Simulation summary

Compound & Space group & measured & Functional & Debye velocity vD [km/s] & Maximum speed of sound in any direction [km/s] & min. single-crystal sound speed (all directions) [km/s] & Polycrystalline specific acoustic impedance ρv_L [MRayl] & Cahill minimum thermal conductivity κ_min at 300 K [W/(m·K)] \\
\hline
magnesium silicide (Mg2Si) & No. 225 & mean speed of sound 5.35 km/s (resonant ultrasound) & r²SCAN & 5.56 & 8.00 & 5.01 & 15.9 & 1.07 \\